Calculated properties

1. YB2C2 [#127], conduction electrons: r2SCAN + SOC (remark: The undoped crystal's own electrons and holes change the coefficient by 10 μV/K or more up to 10²⁰ per cm³ at 300 K, up to 10²¹ at 600 K and up to 10²¹ at 900 K, and the second set's often at heavier doping and lower temperature too. Those values hang on the overlap, and on giving electrons and holes the same relaxation time. r2SCAN can close a real gap. HSE06 gives these bands no gap) S at carrier concentration 1e+18 cm⁻³ and T = 900 K -13 uV/K, S at carrier concentration 1e+19 cm⁻³ and T = 900 K -13 uV/K, S at carrier concentration 1e+20 cm⁻³ and T = 900 K -13 uV/K, S at carrier concentration 1e+21 cm⁻³ and T = 900 K -12 uV/K
2. Pb4MgTiNb2O12 [Pmm2]: HSE calculated VBM–CBM gap 3.65 eV
3. Y4CNSe2 [P2/m]: r²SCAN Y–C nearest-neighbor distance 2.51 angstrom, Y–N nearest-neighbor distance 2.52 angstrom, Y–Se nearest-neighbor distance 2.89 angstrom
4. C9H10N2 [P21]: HSE06+D3 cell parameter a 5.952 angstrom, unit-cell edge length b 7.329 angstrom, c-axis lattice parameter 8.970 angstrom, volumetric mass density 1.261 g/cm^3, average nearest-neighbor distance ⟨d_NN⟩ 1.095 angstrom, lattice angle β of the conventional cell 100.1 deg [lab value: a = 6.048, b = 7.312, c = 9.024 Å (single crystal, 153 K, single-crystal X-ray diffraction, on the paper's own axes)]
5. LaCu5 [#216]: BEEF-vdW V/N 16.2 A^3/atom
6. TaN (10-11) [P-62m]/orthorhombic PdGe (011) interface: r2SCAN+rVV10 W_sep 2.24 J m-2, shortest interfacial contact distance 1.92 angstrom, CPD -0.538 eV
7. Cs3TlF6 [I4/mmm]: r²SCAN net spin moment 0.00 μ_B/atom
8. Ca3LaMg8 [R3m]: r²SCAN (remark: metallic, and in good metals electrons carry most of the heat) electronic thermal conductivity from the Wiedemann–Franz law at 300 K 23 W/mK, ratio of bulk modulus to shear modulus 1.47, longitudinal acoustic velocity 5.33 km s⁻¹, shear wave velocity 3.18 km s⁻¹, average acoustic velocity 3.52 km s⁻¹, Debye temperature θ_D 344 K, theoretical minimum κ_L 0.70 W/mK